Heusler Ni2CuSb by r²SCAN → hull distance 67 meV per atom, cohesive energy (E_coh) 4.00 eV/atom, electronic density of states at the Fermi level N(E_F) 0.47 per eV per atom, γ_band 4.40 mJ/(mol K²), crystal density 9.67 g/cm^3, E_form (SOC) -0.057 eV/atom
In1 La1 Pd1 (P-62m, #189) by r²SCAN → hull distance 0.0 meV per atom, cohesive energy (E_coh) 4.36 eV/atom, electronic density of states at the Fermi level N(E_F) 0.91 per eV per atom, γ_band 6.45 mJ/(mol K²), crystal density 8.23 g/cm^3
Sc5HfPd4 (P4/mmm) by r²SCAN → hull distance 38 meV per atom, cohesive energy (E_coh) 5.00 eV/atom, electronic density of states at the Fermi level N(E_F) 0.71 per eV per atom, γ_band 16.7 mJ/(mol K²), crystal density 7.28 g/cm^3, E_form (SOC) -0.704 eV/atom
CaGaAs (Cmcm) by r²SCAN → hull distance 0.0 meV per atom, cohesive energy (E_coh) 3.55 eV/atom, electronic density of states at the Fermi level N(E_F) 0.04 per eV per atom, γ_band 0.30 mJ/(mol K²), crystal density 4.35 g/cm^3
Cu1 Ga1 Rh2 Y4 (P4/mmm, #123) by r²SCAN → hull distance 68 meV per atom, cohesive energy (E_coh) 4.90 eV/atom, electronic density of states at the Fermi level N(E_F) 0.60 per eV per atom, γ_band 11.28 mJ/(mol K²), crystal density 6.91 g/cm^3
Hf9W4Ni (P63/mmc) by r²SCAN → hull distance 0.0 meV per atom, cohesive energy (E_coh) 6.85 eV/atom, electronic density of states at the Fermi level N(E_F) 0.91 per eV per atom, γ_band 30.0 mJ/(mol K²), crystal density 14.47 g/cm^3, E_form (SOC) -0.149 eV/atom
Au4 Cd2 Sr1 (I4/mmm, #139) by r²SCAN → hull distance 0.0 meV per atom, cohesive energy (E_coh) 3.03 eV/atom, electronic density of states at the Fermi level N(E_F) 0.23 per eV per atom, γ_band 3.78 mJ/(mol K²), crystal density 12.39 g/cm^3, E_form (SOC) -0.504 eV/atom
Ag2BiSnTe4 (P2/m) by r2SCAN+rVV10 → hull distance 13 meV per atom, cohesive energy (E_coh) 2.99 eV/atom, electronic density of states at the Fermi level N(E_F) 0.20 per eV per atom, γ_band 3.68 mJ/(mol K²), crystal density 7.78 g/cm^3, E_form (SOC) -0.164 eV/atom
Ca1 Sb2 (Cmcm, #63) by r2SCAN+rVV10 → hull distance 0.0 meV per atom, cohesive energy (E_coh) 3.33 eV/atom, electronic density of states at the Fermi level N(E_F) 0.22 per eV per atom, γ_band 1.59 mJ/(mol K²), crystal density 5.59 g/cm^3, E_form (SOC) -0.732 eV/atom [experimental value: Ca1 Sb2 (P21/m): Sommerfeld coefficient 1.779 mJ/(mol K²) (from 0.55 to 4 K, by heat capacity, on a single crystal)]
Sb3 Sn4 (R-3m, #166) by r2SCAN+rVV10 → hull distance 6 meV per atom, cohesive energy (E_coh) 3.19 eV/atom, electronic density of states at the Fermi level N(E_F) 0.31 per eV per atom, γ_band 5.04 mJ/(mol K²), crystal density 6.87 g/cm^3, E_form (SOC) -0.002 eV/atom
SrNi2B2C (I4/mmm) by r²SCAN → hull distance 82 meV per atom, cohesive energy (E_coh) 5.46 eV/atom, electronic density of states at the Fermi level N(E_F) 0.32 per eV per atom, γ_band 4.44 mJ/(mol K²), crystal density 5.72 g/cm^3
Ba2RuRhGe2 (P-4m2) by r2SCAN+rVV10 → hull distance 7 meV per atom, cohesive energy (E_coh) 4.81 eV/atom, electronic density of states at the Fermi level N(E_F) 0.57 per eV per atom, γ_band 8.04 mJ/(mol K²), crystal density 6.66 g/cm^3
Ge2 Nd1 Rh2 (I4/mmm, #139) by r²SCAN → hull distance 0.0 meV per atom, electronic density of states at the Fermi level N(E_F) 0.54 per eV per atom, γ_band 6.30 mJ/(mol K²), crystal density 9.11 g/cm^3
Fe5 Rh3 (Cmmm, #65) by r²SCAN → hull distance 0.0 meV per atom, cohesive energy (E_coh) 5.17 eV/atom, electronic density of states at the Fermi level N(E_F) 0.28 per eV per atom, γ_band 5.20 mJ/(mol K²), crystal density 9.37 g/cm^3
Mg1 Ni10 Sc1 (Pmmm, #47) by r²SCAN → hull distance 72 meV per atom, cohesive energy (E_coh) 4.47 eV/atom, electronic density of states at the Fermi level N(E_F) 0.77 per eV per atom, γ_band 22.0 mJ/(mol K²), crystal density 7.29 g/cm^3
Cu1 Pt1 Ta1 (Imm2, #44) by r²SCAN → hull distance 29 meV per atom, cohesive energy (E_coh) 6.28 eV/atom, electronic density of states at the Fermi level N(E_F) 0.41 per eV per atom, γ_band 2.88 mJ/(mol K²), crystal density 16.46 g/cm^3, E_form (SOC) -0.433 eV/atom
Ag1 Al2 Au1 Sr1 (Imm2, #44) by r²SCAN → hull distance 72 meV per atom, cohesive energy (E_coh) 3.49 eV/atom, electronic density of states at the Fermi level N(E_F) 0.39 per eV per atom, γ_band 4.55 mJ/(mol K²), crystal density 6.71 g/cm^3, E_form (SOC) -0.445 eV/atom
Ac2 In1 Li3 Pb4 (P-4m2, #115) by r²SCAN → hull distance 0.0 meV per atom, cohesive energy (E_coh) 3.13 eV/atom, electronic density of states at the Fermi level N(E_F) 0.13 per eV per atom, γ_band 3.0 mJ/(mol K²), crystal density 8.76 g/cm^3, E_form (SOC) -0.614 eV/atom
PdPtZn2 (Fm-3m) by r²SCAN → hull distance 20 meV per atom, cohesive energy (E_coh) 3.79 eV/atom, electronic density of states at the Fermi level N(E_F) 0.35 per eV per atom, γ_band 3.32 mJ/(mol K²), crystal density 12.8 g/cm^3, E_form (SOC) -0.586 eV/atom
Ir1 Pd1 Rh1 S4 (Imma, #74) by r²SCAN → hull distance 49 meV per atom, cohesive energy (E_coh) 4.56 eV/atom, electronic density of states at the Fermi level N(E_F) 0.59 per eV per atom, γ_band 9.80 mJ/(mol K²), crystal density 7.20 g/cm^3, E_form (SOC) -0.494 eV/atom
Sr3ZnIn (Cmcm) by r²SCAN → hull distance 40 meV per atom, cohesive energy (E_coh) 2.16 eV/atom, electronic density of states at the Fermi level N(E_F) 0.69 per eV per atom, γ_band 8.10 mJ/(mol K²), crystal density 4.05 g/cm^3
In2 Sc3 Zn3 (Cmcm, #63) by r²SCAN → hull distance 91 meV per atom, cohesive energy (E_coh) 3.04 eV/atom, electronic density of states at the Fermi level N(E_F) 0.67 per eV per atom, γ_band 12.64 mJ/(mol K²), crystal density 5.82 g/cm^3
MgHf2N3 (Pnma) by r²SCAN → hull distance 5 meV per atom, cohesive energy (E_coh) 6.57 eV/atom, electronic density of states at the Fermi level N(E_F) 0.15 per eV per atom, γ_band 2.10 mJ/(mol K²), crystal density 10.46 g/cm^3, E_form (SOC) -1.769 eV/atom
Ag1 C1 Ir1 Sc2 (P4/mmm, #123) by r²SCAN → hull distance 90 meV per atom, cohesive energy (E_coh) 5.73 eV/atom, electronic density of states at the Fermi level N(E_F) 0.20 per eV per atom, γ_band 2.35 mJ/(mol K²), crystal density 8.16 g/cm^3, E_form (SOC) -0.600 eV/atom